Computed values

Q: What does r2SCAN+rVV10 give for SiP2Se6 in No. 146?
A: The bulk modulus K is 25 GPa.

Task: estimate the r2SCAN meta-GGA result for SrTeO4 in Pbcn.
Answer: pressure shift rate of the highest-frequency vibrational mode 5.8 cm-1/GPa, Grüneisen parameter γ_i of the highest-wavenumber mode 0.61, lowest mode gamma of vibrations at 50 cm-1 or higher -0.6 and bulk modulus B 83 GPa

Task: estimate the HSE06 hybrid DFT result for InTaO4 in No. 65.
Answer: cell volume per atom 12.3 A^3/atom
In experiments on InTaO4 (P2/c), the volume is 11.98 Å³/atom (diffraction).

Q: What does r2SCAN shifted to the HSE06 gap give for CeMgPN in No. 166?
A: The long-wavelength refractive index is 3.14, the electronic dielectric constant is 9.88, the refractive index at a wavelength of 589 nm is 4.50, the long-wavelength birefringence is 0.240, the optical birefringence at 589 nm is 0.226 and the E_onset (direct absorption, α = 1/μm) is 1.93 eV.